DFT results

Al<sub>4</sub>GaAg<sub>2</sub> (space group R-3m, rhombohedral) by DFT (r2SCAN) -> mean atomic volume 16.4 Å3/atom
C<sub>2</sub>H<sub>5</sub>ClCuO<sub>4</sub> (space group P2<sub>1</sub>/c, monoclinic) by r2SCAN+rVV10 -> mean atomic volume 10.0 Å3/atom [measured: volume 10.40 Å³/atom (100 K, diffraction)]
Pd<sub>3</sub>Cr (space group I4/mmm, tetragonal), at p = 5 GPa by PET-OMat-S (machine-learned potential) -> mean atomic volume 14.3 Å3/atom
RuVGe (space group P-3m1, trigonal) by DFT (r2SCAN) -> mean atomic volume 13.6 Å3/atom
inverse Heusler GaFeTi<sub>2</sub> by PET-OMat-S (machine-learned potential) -> mean atomic volume 14.2 Å3/atom
C<sub>16</sub>H<sub>20</sub>N<sub>2</sub>O<sub>6</sub> (space group P-1, triclinic) by r2SCAN+rVV10 -> mean atomic volume 8.8 Å3/atom [measured: volume 9.45 Å³/atom (293 K, diffraction)]
pyrite-type SiO<sub>2</sub> by MS1 -> mean atomic volume 7.4 Å3/atom [measured: SiO2 (P3221): volume 12.55 Å³/atom (diffraction)]
BaAg2Sn2 (space group Fmmm) by DFT (PBEsol) -> mean atomic volume 26.0 Å3/atom [measured: BaAg2Sn2 (I4/mmm): volume 26.26 Å³/atom (diffraction)]
hexagonal FeInO<sub>3</sub>, at p = 3 GPa by MACE-MPA-0 (machine-learned potential) (remark: not the ground state) -> mean atomic volume 12.2 Å3/atom [measured: FeInO3 (P63/mmc) at ambient pressure: volume 11.67 Å³/atom (296 K, diffraction)]
Cs2KGaP2 (space group Ibam) by r2SCAN+rVV10 -> mean atomic volume 31.6 Å3/atom
Zn<sub>15</sub>Mg<sub>8</sub>BaS<sub>24</sub> (space group P1, triclinic) by r2SCANh -> mean atomic volume 21.3 Å3/atom
V<sub>2</sub>ZrCaO<sub>8</sub> (space group I-4m2, tetragonal) by DFT (r2SCAN) -> mean atomic volume 12.6 Å3/atom
HfAsS (space group Immm, orthorhombic) by DFT (r2SCAN) -> mean atomic volume 18.9 Å3/atom
BiIn<sub>3</sub> (space group Immm, orthorhombic) by r2SCAN+rVV10 -> mean atomic volume 27.6 Å3/atom
Ti<sub>2</sub>MgO<sub>5</sub> (space group Cc, monoclinic) by DFT (r2SCAN) -> mean atomic volume 10.5 Å3/atom [measured: Ti2MgO5 (Cmcm): volume 11.37 Å³/atom (diffraction)]
AgBr (space group P42/mnm) by DFT (r2SCAN) -> mean atomic volume 31.6 Å3/atom [measured: AgBr (Fm-3m): volume 24.07 Å³/atom (diffraction)]
MnSr<sub>2</sub>KBr<sub>8</sub> (space group P2/m, monoclinic) by r2SCAN+U+rVV10 -> mean atomic volume 34.4 Å3/atom
C<sub>14</sub>H<sub>9</sub>I (space group Pnma, orthorhombic), at p = 6 GPa by r2SCAN+D4+SOC -> mean atomic volume 9.0 Å3/atom [measured: C14H9I (Pnma) at ambient pressure: volume 11.48 Å³/atom (293 K, diffraction)]
C6H2B2Cl2O4 (space group P-1), at 4 GPa by HSE06+D3(BJ) -> mean atomic volume 10.7 Å3/atom [measured: C6H2B2Cl2O4 (P-1) at ambient pressure: volume 13.04 Å³/atom (100 K, diffraction)]
NiVSi (space group Pnma, orthorhombic) by PET-OMAD-S (machine-learned potential) -> mean atomic volume 11.9 Å3/atom
Hf<sub>2</sub>TaS<sub>4</sub>TeSe (space group Cm, monoclinic) by optB88-vdW -> mean atomic volume 23.3 Å3/atom
LuNaCs<sub>2</sub>At<sub>6</sub> (space group Fm-3m, cubic) by r2SCAN+rVV10 -> mean atomic volume 47.1 Å3/atom
ZrTa3N6 (space group P21/m) by DFT (r2SCAN) -> mean atomic volume 11.0 Å3/atom
PbSr<sub>2</sub>O<sub>4</sub> (space group Pbam, orthorhombic) by DFT (r2SCAN) -> mean atomic volume 15.7 Å3/atom [measured: volume 15.47 Å³/atom (diffraction)]
calcite-type CoCO<sub>3</sub> by DFT (LDA) -> mean atomic volume 8.4 Å3/atom [measured: volume 9.39 Å³/atom (diffraction)]
Ag<sub>3</sub>PO<sub>4</sub> (space group P-43n, cubic), uniaxial [001] strain of +1.6% by SCAN -> mean atomic volume 13.5 Å3/atom [measured: unstrained Ag3PO4 (P-43n): volume 13.68 Å³/atom (diffraction)]
SmTc2Si2 (space group I4/mmm, #139), spin polarisation off by DFT (r2SCAN) -> mean atomic volume 17.5 Å3/atom
Sr3AsBi (space group Pmmn) by DFT (PBEsol) -> mean atomic volume 35.2 Å3/atom
MnScS<sub>2</sub> (space group P4/mmm, tetragonal) by PET-OMat-S (machine-learned potential) -> mean atomic volume 17.4 Å3/atom
SrFeRuAs2 (space group I-4m2) by DFT (r2SCAN) -> mean atomic volume 19.7 Å3/atom
Mn<sub>7</sub>Co (space group Fm-3m, cubic) by TM (remark: doubtful) -> mean atomic volume 10.4 Å3/atom
TaYB<sub>4</sub> (space group P6/mmm, hexagonal) by DFT (r2SCAN) -> mean atomic volume 10.3 Å3/atom